[CAM-B3LYP] CrHfF₆ in I4/mmm, at 9 GPa (remark: doubtful): calculated electronic band gap = 6.1 eV
[DFT-LDA] Y₅Ti₃N₈ in I4/mmm, C2/m order with 58% unlike pairs: calculated electronic band gap = 0.0 eV
[HSE06 hybrid DFT] C₆H₁₀AuCl in P4₁: calculated electronic band gap = 4.7 eV
[optB86b-vdW] Zr₅Cd₂C₃ in R3̄m: calculated electronic band gap = 0.0 eV
[HSE06 hybrid DFT] BaSiN₂ in I4̄2d, +2.4% biaxial strain in the (110) plane, other dimensions held: calculated electronic band gap = 3.2 eV [lab value: unstrained BaSiN2 (Cmce): optical gap = 4.1 eV (roughly, at an unstated temperature)]
[HSE06 hybrid DFT] pyrochlore Hg₂Mn₂SF₆: calculated electronic band gap = 1.2 eV
[HSE06 hybrid DFT] Bi₁₄Mo₅O₃₆ in C2: calculated electronic band gap = 3.5 eV
[r2SCAN+rVV10] TlUTe2Cl in P21/m: calculated electronic band gap = 0.4 eV
[vdW-DF2] hcp Sr: calculated electronic band gap = 0.0 eV [lab value: Sr (Fm-3m): band gap = 0 eV (a metal, no gap)]
[r2SCAN meta-GGA] TaCo₂B₂ in I4/mmm: calculated electronic band gap = 0.0 eV
[r2SCAN meta-GGA] K₂PuZrS₄ in P2/m: calculated electronic band gap = 0.0 eV
[HSE06 hybrid DFT] LaNiIrAs₂ in P4/nmm: calculated electronic band gap = 0.0 eV
[HSE06 hybrid DFT] Cs₃Mg₂Cl₇ in I4/mmm: calculated electronic band gap = 6.1 eV
[r2SCAN+rVV10] Cs2SrP2O7 in C2/c: calculated electronic band gap = 5.8 eV
[HSE06 hybrid DFT] B6O in R-3m: calculated electronic band gap = 2.8 eV
[r2SCAN+rVV10] NaPdPSe4 in I4/mcm: calculated electronic band gap = 1.0 eV
[WC] AlBN₂ in P4̄m2: calculated electronic band gap = 2.5 eV
[HSE06+D3] PtHf₅Zr₆S₂₄ in P3̄1m: calculated electronic band gap = 1.5 eV
[HSE06+D3(BJ)] ZrTiSe2Te2 in P2/m: calculated electronic band gap = 0.0 eV
[HSE06 hybrid DFT] β-TaON in P2₁/c: calculated electronic band gap = 3.2 eV [lab value: band gap = 2.5 eV (approximate value)]
[HSE06 hybrid DFT] CaBeO₂ in P3₁21: calculated electronic band gap = 6.9 eV
[DSH] RhPSe in P213: calculated electronic band gap = 1.7 eV
[HSE06 hybrid DFT] Ba₂B₄Se₁₃ in P2₁/c: calculated electronic band gap = 2.2 eV
[HSE06 hybrid DFT] CdCo3O4 in R3m (remark: not the ground state; doubtful): calculated electronic band gap = 0.9 eV
[r2SCANh] GdAgTe₂ in P4̄2₁m: calculated electronic band gap = 1.7 eV
[HSE06 hybrid DFT] K₂TlBi in Pbcm: calculated electronic band gap = 0.0 eV
[HSE06 hybrid DFT] V₃OF₁₁ in P2₁: calculated electronic band gap = 3.9 eV
[evGW0@r2SCAN] InSeH in P1: calculated electronic band gap = 2.5 eV
[HSE06 hybrid DFT] BeAl₂Se₄ in Fd3̄m: calculated electronic band gap = 2.2 eV
[r2SCAN meta-GGA] ABW-type CsZnPO₄ in P2₁/c: calculated electronic band gap = 4.8 eV
[r2SCAN+rVV10] Ti₆Ru₆GeAsP₄ in P6̄2m: calculated electronic band gap = 0.0 eV
[r2SCAN meta-GGA] TiNb3Al2C2 in P3m1: calculated electronic band gap = 0.0 eV